compound  symmetry  case  functional  remark  result  experiment
MgMnV(PO4)2F2  P-1  (01-1) surface, ending in O over Mg and F and, on the other side, ending in O over F  r2SCAN  -  γ_avg 0.77 J/m²; mean tensile surface stress averaged over in-plane directions 0.6 N/m  -
tetragonal WMo2Mn5B2  P4/mbm, tetragonal  -  r2SCAN  -  EFG tensor eigenvalue Vzz for W -18.5 ×10²¹ V/m²; EFG asymmetry parameter η at the W site 0.00; EFG tensor eigenvalue Vzz for Mo 3.12 ×10²¹ V/m²; EFG asymmetry parameter η at the Mo site 0.54; abs(CQ) for Mo 1.66 MHz; highest nuclear quadrupole resonance frequency of molybdenum 0.473 MHz  -
triclinic C18H20CuN6O14  P-1, triclinic  -  r2SCAN+rVV10  -  convex hull distance ΔE_hull 399 meV per atom; cohesive energy per atom 4.71 eV atom⁻¹; crystal density 1.86 g cm⁻³  -
tephroite (manganese orthosilicate)  -  -  HSE06  -  V/N 12 Å3/atom  volume 11.62 Å³/atom (diffraction)
ε-Fe3Ge(0001)  -  Fe3Ge termination above Fe3Ge  r2SCAN  -  surface relaxation Δz of the outer Fe atoms (relative to the slab center, outward positive) -0.06 angstrom; surface relaxation Δz of the outer Ge atoms (relative to the slab center, outward positive) 0.23 angstrom  -
monoclinic CsRbVS3  C2/m, monoclinic  -  r2SCAN+rVV10  -  abs(CQ) for Rb 7.40 MHz; highest nuclear quadrupole resonance frequency of rubidium 4.12 MHz; EFG tensor eigenvalue Vzz for V 5.57 ×10²¹ V/m²; EFG asymmetry parameter η at the V site 0.62; abs(CQ) for V 7.00 MHz; highest nuclear quadrupole resonance frequency of vanadium 1.44 MHz  -
HP2-silicon disulfide  P2_1/c, monoclinic  at T = 300 K  r2SCAN  -  a-axis κph within one 100 nm crystallite 2.2 W/mK; κL along b in a single 100 nm grain 2.8 W/mK; c-axis lattice thermal conductivity of a single 100 nm grain 2.1 W/mK  -
trigonal AcScNpO6  P-31c, trigonal  -  r2SCAN shifted to the HSE06 gap  -  direct absorption onset at α = 1 μm⁻¹ 3.92 eV; theoretical energy difference ΔE (absorption onset minus band gap) 0.06 eV; direct absorption onset at α = 10 μm⁻¹ 4.87 eV; α at 589 nm (direct transitions only) 0.00 per μm; ideal solar conversion efficiency of a 0.5 micron thick PV cell without phonon-assisted absorption 0.1 %  -
P42/mnm IrO2(100) on Pmn21 Ag3PS4(100)  -  -  r2SCAN+rVV10  -  closest atomic contact across the interface 1.67 angstrom; interface dipole potential 1.60 eV  -
La3Ni3Cu  Cmcm  -  r2SCAN  -  ε2^inter(3 eV) 14; ε2^inter(5 eV) 5.9  -
tetragonal Nd2ScSi2  P4/mbm, tetragonal  -  r2SCAN  -  free-carrier plasma frequency 2.27 eV; Fermi-surface rms average of vF 2.88 ×10⁵ m/s; product of resistivity and mean free path 30.0 ×10⁻¹⁶ Ω m²; minimum plasma frequency 2.17 eV; Drude plasma energy (maximum over directions) 2.31 eV; product of bulk resistivity and mean free path (ρ0λ) along the optimal axis 28.8 ×10⁻¹⁶ Ω m²  -
tetragonal CaIn2Ga2  I4/mmm, tetragonal  -  r2SCAN  -  width of the photon-energy range with hyperbolic dispersion 0.17 eV; mean imaginary part of the interband dielectric function from 800 to 2500 nm 26  -
tetragonal MoSiSb  I4mm, tetragonal  -  PET-OMAD-S (machine-learned potential)  -  lowest optical-branch frequency at the BZ center (negative for an imaginary mode) 153.6 cm⁻¹  -
Sc2NiAl8  P4/mmm  (001) surface, ending in ScAl over 2 Al  r2SCAN  -  E_vac − EF 3.7 eV  -
tetragonal BaSr2CaPd  P4/mmm, tetragonal  -  r2SCAN  -  EFG asymmetry parameter η at the Ca site 0.00; abs(CQ) for Ca 3.72 MHz; highest nuclear quadrupole resonance frequency of calcium 0.797 MHz  -
orthorhombic SnMoGe2  Pmc2_1, orthorhombic  same cell size and shape as SnPbGe2  AM05  -  density of states N(E) averaged over approximately EF ± 0.2 eV 0.800 states/eV per atom; spin polarisation in the vicinity of the Fermi level 5.82 %; maximum spin magnetic moment on a single atom 0.647 μ_B  -
hexagonal BN (boron nitride)  P6_3/mmc, hexagonal  -  r2SCAN+rVV10  -  crystal density 2.17 g cm⁻³; E_hull (compound itself excluded from the hull) 14 meV per atom; cohesive energy per atom 6.94 eV atom⁻¹  density 2.27 g/cm³ (hexagonal, theoretical density), cohesive energy 6.6 eV per atom (hexagonal)
monoclinic CuInSeS  Cc, monoclinic  -  r2SCAN+D3(BJ)  -  enthalpy of formation -0.6 eV atom⁻¹  -
LiTlGa2Cl8  R-3  -  r2SCAN shifted to the HSE06 gap+SOC  -  direct absorption onset at α = 1 μm⁻¹ 5.96 eV; theoretical energy difference ΔE (absorption onset minus band gap) 0.03 eV; direct absorption onset at α = 10 μm⁻¹ 5.96 eV; α at 589 nm (direct transitions only) 0.00 per μm; ideal solar conversion efficiency of a 0.5 micron thick PV cell without phonon-assisted absorption 0.0 %  -
cubic IrCu2Al  F-43m, cubic  -  PET-OMat-S (machine-learned potential)  without LO-TO splitting  highest Γ-point phonon frequency 299 cm⁻¹  -
monoclinic AlInGa2P3As  Cm, monoclinic  -  MACE-MPA-0 (machine-learned potential)  -  maximum zone-centre phonon frequency ω_max of the modelled cell 411.4 cm⁻¹; energy of mixing ΔE_mix (reference states: In2Ga2P3As and Al2Ga2P3As, both in space group Fmm2) 1.514 meV per atom  -
orthorhombic Ga5AlN6  Pmm2, orthorhombic  mercury dopant on a gallium site (site 1 of 3), sublattice concentration 1/20  HSE06  -  theoretical widest gap in the density of states around EF 2.221 eV; theoretical energy of the lowest unoccupied state relative to the highest occupied state 0.000 eV  -
hexagonal LaIrAs  P6_3/mmc, hexagonal  -  r2SCAN  -  mean atoms-in-molecules (AIM) charge on La 1.64 e; mean atoms-in-molecules (AIM) charge on Ir -1.07 e; mean atoms-in-molecules (AIM) charge on As -0.58 e  -
tetragonal KCu2SbSe4  I-42m, tetragonal  -  PBEsol  -  V/N 26 Å3/atom  -